Computed values

crystal  symmetry  system  experimental value  method  remark  result
Cu5 Ga2 Sc1  P4/mmm  -  -  r²SCAN  -  average volume per atom 13.4 Å³ per atom
SrFe2(SeO3)4  P2/m  -  -  r2SCAN+U  -  T_ord (mean field) 44 K; TCW -47 K
chalcopyrite MgSiP2  I-42d  B atom occupying a Si lattice site (B_Si)  -  the study of a defect (r2SCAN, along one configuration coordinate)  -  defect luminescence FWHM at room temperature 0.34 eV; HR factor of the defect 7.7
ordered Sc0.75Ga0.25N  C2/m  Sn atom occupying a Ga lattice site (Sn_Ga), 1 in 4  -  GAM  -  computed largest Eg near the Fermi energy 0.653 eV; computed E_LUMO − E_HOMO 0.000 eV
Mg1 Pt1 Sr1  Pnma  -  -  r²SCAN  -  real permittivity ε′ at 633 nm -7.4; ε2 at 633 nm 16
Ag2 Ge1 S2 Te1  Imm2  N atom occupying a Te lattice site (N_Te)  -  HSE06  -  trap level Et − Ev (−1/0) 0.04 eV; trap depth Ec − Et (−1/0) 0.95 eV
Fe4 Ir1 Nb1  F-43m  193Ir Mössbauer parameters  -  r²SCAN  -  Ir isomer shift relative to Ir metal 0.32 mm/s; electric quadrupole splitting at the iridium nucleus 0.00 mm/s
Al1 Cu1 Ga4 Te8(101) slab  P-42m  terminated by 2 Te, with 2 Ga beneath  -  r2SCAN+rVV10  -  outward shift δz of outer Te atoms with respect to mid-slab 0.11 Å
Br1 Cl1 Pb1  Cmmm  on the lattice of CaBrCl  -  rev-vdW-DF2  -  lowest ω_opt(Γ) (< 0 if imaginary) -73.72 1/cm
Cl4 Fe1 H1  P2_1/m  -  -  r2SCAN+U+rVV10  -  Néel temperature TN 59 K; T_ord (mean field) 204 K; TCW -207 K; magnon band width 21 meV; maximum magnon velocity 11 km s⁻¹
MgHgZn2Se3S  Cm  -  -  HSE06  -  computed band-gap energy 1.85 eV
Ag2 Cu2 Mg1 Sc1  Imm2  -  -  r2SCAN-L  -  average volume per atom 16.9 Å³ per atom
Cu8 La1 Ni4  I4/mmm  -  -  r²SCAN  -  magnitude of the Ni quadrupole coupling constant 11.6 MHz; highest nuclear quadrupole resonance frequency of nickel 6.66 MHz
Bi2 Li3 Y1  P-3m1  -  -  r²SCAN  -  density of states at the Fermi level with spin-orbit coupling 0.07 per eV per atom
B1 Br2 K1 O3 Zn2  R32  -  -  r²SCAN  -  electron Fröhlich coupling constant 2.64; polaronic binding energy of a conduction electron 95 meV; electron polaron effective mass 0.76 m₀; αh 7.03; average ħω_LO 35 meV
Rh1 Ti2 Zr1  Immm  -  -  r²SCAN  -  bare conduction-electron plasma energy Ep 3.76 eV; lowest bare plasma energy over all polarisations 2.59 eV; lowest volume plasmon energy Ep 9.75 eV; negative of the ratio of the real to the imaginary part of the permittivity at 633 nm 0.22; solar absorptivity of the opaque material 39 %; daylight transmittance of a 10 nm film 21 %
In2 Te1(010) slab  Cmcm  12.9 Å film  -  HSE06  -  work function 4.48 eV
Ag1 I1  P-3m1  -  Ag1 I1 (P63mc): band gap 2.8 eV  RS-DDH  -  computed band-gap energy 3.12 eV
FrVTeO6  Imma  -  -  r²SCAN  -  ΔEf -1.84 eV atom⁻¹
Mo1 O5 Zr1  C2/c  hole-type charge carriers  -  r2SCAN + spin-orbit coupling  -  peak thermoelectric power factor per relaxation time at room temperature 48 ×10¹⁰ W/(m K² s); peak thermoelectric power factor per relaxation time at 600 K 70 ×10¹⁰ W/(m K² s); peak thermoelectric power factor per relaxation time at 900 K 81 ×10¹⁰ W/(m K² s)
Mn1 N4 W1 Zn2  I-42m  -  -  r²SCAN  -  effective mass of conduction electrons within the a–b plane 1.1 m₀; electron effective mass me* along the c direction 0.44 m₀
SrTiO3  Imma  Li on Sr's site  -  HSE06  By its imaginary polar vibration the perfect crystal would distort at 0 K, and these numbers are for the undistorted form  trap level Et − Ev (−1/+1) 0.64 eV; trap depth Ec − Et (−1/+1) 2.74 eV
O5 P1 V1  P4/nmm  two-dimensional crystal, 1 layer  -  r2SCAN+D3(BJ)  -  cleavage energy Ecl 0.37 J m⁻²
magnetoplumbite-type PbGa12O19  -  -  -  r²SCAN  -  average volume per atom 10.4 Å³ per atom